{"formula": "C7H13ClOPdS (P-1, Z = 2, 173 K, diffraction)", "source": "experimental", "cell volume V": "474.7 Å³, or 9.89 Å³ per atom"}